Computed values

## Br [#64]
r²SCAN+rVV10 results
volume per atom: 30 Å^3/atom
experimental value: volume 32.57 Å³/atom (123 K, diffraction)